Compound & Space group & System & Method & Remark & Result & experimental value \\
\hline
SnY$_{2}$CaO$_{6}$ & R3 & - & r²SCAN & signs depend on the cell's orientation & ions' part of the Pockels coefficient (r13) -0.83 pm/V; ions' part of the Pockels coefficient (r33) 0.75 pm/V; ions' part of the Pockels coefficient (r11) -0.33 pm/V; ions' part of the Pockels coefficient (r22) -0.46 pm/V; ions' part of the Pockels coefficient (r41) -0.26 pm/V; ions' part of the Pockels coefficient (r51) 0.15 pm/V & - \\
rhombohedral MnTiO$_{3}$(0001)/monoclinic ZnSiO$_{3}$(100) & - & - & r²SCAN+rVV10 & - & shortest distance across 2.02 Å & - \\
Y$_{3}$SeBr$_{7}$ & P3m1 & - & HSE06 & - & calculated layer band gap 4.35 eV & - \\
SnAuCu$_{2}$Se$_{4}$ & I$\bar{4}$2m & - & r²SCAN & - & bulk modulus 66 GPa & - \\
Cd$_{2}$MgS$_{2}$Se & P1 & - & HSE06 & - & lowest optical phonon at the zone centre (negative if imaginary) 54.60 cm⁻¹ & - \\
antifluorite Be$_{2}$C & - & interstitial copper atom, at the allowed chemical potentials that minimize its formation energy & r²SCAN with HSE06 band edges & - & formation energy with Fermi level at valence band top (charge +1) 5.52 eV; formation energy with Fermi level at valence band top (charge 0) 7.41 eV & - \\
Ba2YAlTe5 & Cmc21 & - & r²SCAN+rVV10 & - & bulk modulus 33 GPa & - \\
WMn2Pt & P4/mmm & - & PET-OMat-S (machine-learned potential) & - & lowest optical phonon at the zone centre (negative if imaginary) 100.8 cm⁻¹ & - \\
SnTaS2 & P63/mmc & - & r²SCAN & - & volume 21 Å³ per atom & volume 20.49 Å³/atom (diffraction) \\
Ca4ZrPd5 & - & (110) film, about 10 Å thick ({110} on the underlying cubic axes), with La for the outermost Ca & HISS & - & work function 2.9 eV & - \\
MgP$_{2}$ & P4$_{3}$2$_{1}$2 & at T = 300 K & r²SCAN & - & frequency below which heat is carried in 100 nm grains (50%) 76 cm-1; frequency below which heat is carried in 100 nm grains (90%) 185 cm-1 & - \\
FeSi-type RuSi & P213 & Re substituting for Si, 1 in 16 & r²SCAN & - & lattice constant a 4.720 Å; mean distance from the doped site to its 13 nearest neighbours 2.713 Å; change in volume per atom 0.662 % & - \\
MnMgSe$_{2}$ & P$\bar{4}$m2 & -1% (001) biaxial strain & mTASK & - & net moment 1.2 μB per atom & - \\
Ni$_{2}$MgP & Cmcm & - & r²SCAN & - & colour CIELAB (L*) 76; colour CIELAB (a*) -1; colour CIELAB (b*) 12; colour CIELAB (C*) 12 & - \\
Hf3CuBi & C2/m & - & r²SCAN & - & quadrupole coupling size (Bi) 178 MHz; highest NQR line (Bi) 28.9 MHz & - \\
SnCa$_{2}$SrS$_{4}$ & P2/m & - & r²SCAN+rVV10 & - & calculated band gap 2.0 eV & - \\
Cu$_{2}$Pd$_{5}$Sc & Pbam & - & r²SCAN & - & volume 15 Å³ per atom & - \\
AgY$_{2}$Te & Cmcm & - & r²SCAN+rVV10 & - & electrons per atom (filled shells, Y 4d) 2.1; band centre from the Fermi level (filled shells, Y 4d) -2.29 eV; electrons per atom (filled shells, Ag 4d) 9.7; band centre from the Fermi level (filled shells, Ag 4d) -5.21 eV; electrons per atom (filled shells, Te 5s) 1.6; band centre from the Fermi level (filled shells, Te 5s) -12.47 eV & - \\
Sc3Ru2Fe & P4/mmm & at 12 GPa & SCAN+rVV10 & - & density of states within about 0.2 eV of the Fermi level 0.706 states/eV per atom; spin polarisation near the Fermi level -42.09 %; largest spin moment on one atom 2.069 μB & - \\
cubic ZnTe(110)/rhombohedral RbSmS$_{2}$(10$\bar{1}$4) & - & - & r²SCAN+rVV10 & - & work of separation 0.382 J/m²; shortest distance across 2.35 Å; interface dipole 1.40 eV & - \\
Ag$_{3}$InAs$_{2}$O$_{8}$ & C2/m & holes & r²SCAN with spin–orbit coupling & The undoped crystal's own electrons and holes change the coefficient by 10 μV/K or more up to 10¹⁸ per cm³ at 600 K and up to 10¹⁹ at 900 K, and the second set's often at heavier doping and lower temperature too. Those values, of which some even have their sign reversed, hang on the gap, and on giving electrons and holes the same relaxation time. r2SCAN usually makes a gap too narrow. HSE06 gives these bands a gap of 2.00 eV & highest power factor over relaxation time (300 K) 10 ×10¹⁰ W/(m K² s); highest power factor over relaxation time (600 K) 12 ×10¹⁰ W/(m K² s); highest power factor over relaxation time (900 K) 11 ×10¹⁰ W/(m K² s) & - \\
Cr$_{4}$Bi$_{3}$LaO$_{12}$ & Pm & - & r²SCAN+U & - & sizes of spin moments (with spin-orbit coupling, Cr) 2.39 μB & - \\
Ag2IrF6 & P42/mnm & - & r²SCAN & - & distance to the next valence band of its spin 0.06 eV & - \\
MgBi$_{4}$O$_{9}$ & P2/c & - & r²SCAN & - & electrons per atom (filled shells, Bi 6s) 1.4; band centre from the valence band top (filled shells, Bi 6s) -8.56 eV; electrons per atom (filled shells, Bi 6p) 1.2; band centre from the valence band top (filled shells, Bi 6p) -3.79 eV; electrons per atom (filled shells, O 2p) 5.0; band centre from the valence band top (filled shells, O 2p) -2.32 eV & - \\
Ba2AlMoO6 & C2/m & - & r²SCAN+U & - & energy above hull 70 meV/atom; density 6.14 g/cm³ & - \\
CsC$_{4}$O$_{3}$SF$_{9}$ & P2$_{1}$ & - & r²SCAN+rVV10 & - & mean phonon frequency (Cs) 66 cm-1; mean phonon frequency (C) 977 cm-1; mean phonon frequency (O) 491 cm-1; mean phonon frequency (S) 664 cm-1; mean phonon frequency (F) 383 cm-1 & - \\
SnNb2O6 & C2/c & - & DD-RSH-CAM with spin-orbit coupling & - & calculated excess of the least direct gap over the band gap by DD-RSH-CAM 0.15 eV & - \\
Co3CuAl6 & P3m1 & - & GGA-PBEsol & - & density of states within about 0.2 eV of the Fermi level 0.638 states/eV per atom & - \\
Mg2Ag7In2 & Imm2 & - & r²SCAN & - & resistivity times mean free path along worst axis 18.9 ×10⁻¹⁶ Ω m² & - \\
Pt$_{5}$Co$_{3}$ & P4/mmm & - & GGA-PBEsol & - & lattice constant a 2.690 Å; lattice constant c 14.89 Å; density 17.76 g/cm³; mean distance to the nearest neighbour 2.596 Å & - \\
In3PO4 & P63 & interstitial In, in the growth that favours it most & r²SCAN with HSE06 band edges & - & formation energy with Fermi level in mid gap 0.85 eV & - \\
LaCe2O4Br & P2/m & - & r²SCAN+U & - & electron mass (along b) 0.40 m_e; electron mass (at 2° from a) 0.41 m_e; electron mass (at 2° from the normal to the ab plane) 1.9 m_e & - \\